compound, symmetry, case, functional, mean atomic volume [Å^3/atom], experiment
B3NbRu, Cmcm, -, r²SCAN, 9.4, -
Ge2Sb2SnTe6, R3m, -, r2SCAN+rVV10, 30.6, -
D023 InPd3, -, -, r²SCAN, 16.0, -
TaZnNi, P63/mmc, -, DFT-LDA, 13.4, -
Ge9K2Rb2, I4mm, -, r²SCAN, 32.0, -
Ni6Pr3Si2, Im-3m, -, r²SCAN, 16.2, -
L12 Au3Cu, -, -, SG4, 15.6, volume 15.76 Å³/atom (diffraction)
YWO4, Cmmm, +1.5% biaxial strain in the (010) plane, SevenNet-l3i5 (machine-learned potential), 14.0, -
Na2O5Sn2, C2/m, -, r²SCAN, 16.1, -
AuBaGe, P-6m2, -, PET-OMat-S (machine-learned potential), 28.8, -
NbO, Pm-3m, -, WC, 12.3, volume 12.44 Å³/atom (diffraction)
C20H19O4NS, P1, -, r2SCAN+D4, 9.7, "volume 9.92 Å³/atom (153 K, diffraction)"
In4N2AsSb, Pmm2, -, GGA-PBEsol, 22.3, -
N2TaTi2W, P4mm, -, r²SCAN, 12.3, -
InMgSi, P2_1/m, -, r²SCAN, 22.0, -
Al3Ni2Ta, P4/mmm, -, r²SCAN, 13.3, -